ScInS3 (R3c, #161) by DD-r2SCANH with spin-orbit coupling => calculated band gap 2.9 eV
Ca2MoO5 (C2), at 6 GPa by r2SCAN => calculated band gap 3.2 eV
Co2AlSi (P2_1, #4) by HSE06 => calculated band gap 0.0 eV
LaY2ScBi4 (P2/m, #10) by HSE06 => calculated band gap 0.0 eV
Hf2PdSi2 (Immm), at 1.5 GPa by HSEsol => calculated band gap 0.0 eV
BaPbAl4Se4Te4 (C222, #21), in the unit cell of BaCaAl4Se4Te4 by GW (G₀W₀@HSE06) => calculated band gap 2.7 eV
RbInBr6 (P1, #1) by r2SCAN+rVV10 => calculated band gap 2.5 eV
nickel orthotellurate (R3, #146) by r2SCAN0 => calculated band gap 5.0 eV [observed: optical gap = 2.6 eV (roughly, the onset of strong interband transitions, at 4.2 and 300 K, from optical transmittance, on a single crystal)]